Zn2PdSc [Fm-3m] / r2SCAN / plasma frequency 5.33 eV / rms Fermi velocity 6.69 ×10⁵ m/s / resistivity times mean free path 11.8 ×10⁻¹⁶ Ω m²
Al5Ru6W [Cmmm] / r2SCAN / states at the Fermi level per eV per atom of its element (W 5d) 0.23 / states at the Fermi level per eV per atom of its element (Ru 4d) 0.83 / states at the Fermi level per eV per atom of its element (Al 3p) 0.13
BaZnO2 [P3121] / r2SCAN / largest Pockels coefficient 4.16 pm/V / largest n3r 31.5 pm/V / largest n3r over the permittivity along the field 2.39 pm/V
Zn4Pd5Fe [P4/mmm] / r2SCAN / mean interband ε2 from 800 to 2500 nm 33
SrAg2GeSeS3 [P1], holes / HSE06 + spin-orbit coupling / highest power factor over relaxation time (300 K) 2.9 ×10¹⁰ W/(m K² s) / highest power factor over relaxation time (600 K) 8.0 ×10¹⁰ W/(m K² s) / highest power factor over relaxation time (900 K) 14 ×10¹⁰ W/(m K² s)
KCsGeSe3 [C2/m] / r²SCAN+rVV10 / distance to the next valence band 0.01 eV
ZnC8O4F4·4H2O [P-1] / r²SCAN+rVV10 shifted to the HSE06 gap / refractive index at 589 nm (at 44° from a) 1.51 / refractive index at 589 nm (at 9° from b) 1.78 / refractive index at 589 nm (at 42° from c) 1.82
CuCo3NbTa [R3m] / PBEsol / volume 12.5 Å³ per atom
Zn2GeSiAs4 [I-4] / r2SCAN (remark: without LO-TO splitting) / highest zone-center phonon frequency 384 cm⁻¹
VAsO4F [P2/c] / r²SCAN+U+rVV10 / volume 9.7 Å³ per atom
GaSc2N3 [Immm], (001) plane strained biaxially by -1.2% / r2SCAN / lattice constant a 3.088 Å / lattice constant b 4.438 Å / lattice constant c 9.338 Å / density 5.233 g/cm³ / mean distance to the nearest neighbour 2.169 Å / shortest distance from Ga to its first shell of neighbours 2.154 Å
CuPdV2 [P4/mmm], strained +3% in shear between [001] and [110] / AM05 / theoretical band gap 0.00 eV
Bi3Rh4Nb4Sb [P-43m] / HSE06 / volume 20.4 Å³ per atom
InTe [Immm] / SG4 / volume 28.7 Å³ per atom [experiment: InTe (Fm-3m): volume 29.22 Å³/atom (diffraction)]
Al4TaTi [Amm2] / LDA / volume 15.2 Å³ per atom
Ni9Gd2La [R-3m], (02-21) surface plane / r2SCAN / surface energy 1.70 J/m²